[harmonic phonons in HSE06 (as a correction to r2SCAN's)] Ba6ZrO8 (Fm-3m): vibrational contribution to the entropy at T = 298 K at the HSE06 level = 470 J/(mol K), CV (298 K, harmonic, HSE06) = 336 J/(mol K), high-to-low edge ratio of the lowest-lying vibrational band gap with the HSE06 hybrid functional (1 for a gapless spectrum) = 1.16, ω_max(Γ) (HSE06, no LO-TO splitting) = 554 cm^-1, HSE06 most negative phonon frequency (0 if no imaginary modes) = 0 cm^-1, HSE06 frequency of the softest zone-centre optic mode (negative when imaginary) = 25 cm^-1
[harmonic phonons in HSE06 (as a correction to r2SCAN's)] delafossite CuAlO2 (R-3m): vibrational contribution to the entropy at T = 298 K at the HSE06 level = 64.4 J/(mol K), CV (298 K, harmonic, HSE06) = 70.4 J/(mol K), high-to-low edge ratio of the lowest-lying vibrational band gap with the HSE06 hybrid functional (1 for a gapless spectrum) = 1, ω_max(Γ) (HSE06, no LO-TO splitting) = 773 cm^-1, HSE06 most negative phonon frequency (0 if no imaginary modes) = 0 cm^-1, HSE06 frequency of the softest zone-centre optic mode (negative when imaginary) = 152 cm^-1 [lab value: standard entropy 16 cal/(mol K) (298 K), highest zone-centre phonon 773 cm⁻¹ (delafossite 3R, powder, 300 K, Raman spectroscopy)]
[harmonic phonons in HSE06 (as a correction to r2SCAN's)] Co2Si-type Sr2Ge: vibrational contribution to the entropy at T = 298 K at the HSE06 level = 134.7 J/(mol K), CV (298 K, harmonic, HSE06) = 73.2 J/(mol K), high-to-low edge ratio of the lowest-lying vibrational band gap with the HSE06 hybrid functional (1 for a gapless spectrum) = 1, ω_max(Γ) (HSE06, no LO-TO splitting) = 153 cm^-1, HSE06 most negative phonon frequency (0 if no imaginary modes) = 0 cm^-1, HSE06 frequency of the softest zone-centre optic mode (negative when imaginary) = 56 cm^-1
[harmonic phonons in HSE06 (as a correction to r2SCAN's)] rhombohedral Li4TaNb3O12 (R3): vibrational contribution to the entropy at T = 298 K at the HSE06 level = 350 J/(mol K), CV (298 K, harmonic, HSE06) = 376 J/(mol K), high-to-low edge ratio of the lowest-lying vibrational band gap with the HSE06 hybrid functional (1 for a gapless spectrum) = 1.12, ω_max(Γ) (HSE06, no LO-TO splitting) = 920 cm^-1, HSE06 most negative phonon frequency (0 if no imaginary modes) = 0 cm^-1, HSE06 frequency of the softest zone-centre optic mode (negative when imaginary) = 126 cm^-1
[harmonic phonons in HSE06 (as a correction to r2SCAN's)] Sc2Ti2O7 (C2/m): vibrational contribution to the entropy at T = 298 K at the HSE06 level = 189 J/(mol K), CV (298 K, harmonic, HSE06) = 202 J/(mol K), high-to-low edge ratio of the lowest-lying vibrational band gap with the HSE06 hybrid functional (1 for a gapless spectrum) = 1.03, ω_max(Γ) (HSE06, no LO-TO splitting) = 898 cm^-1, HSE06 most negative phonon frequency (0 if no imaginary modes) = 0 cm^-1, HSE06 frequency of the softest zone-centre optic mode (negative when imaginary) = 113 cm^-1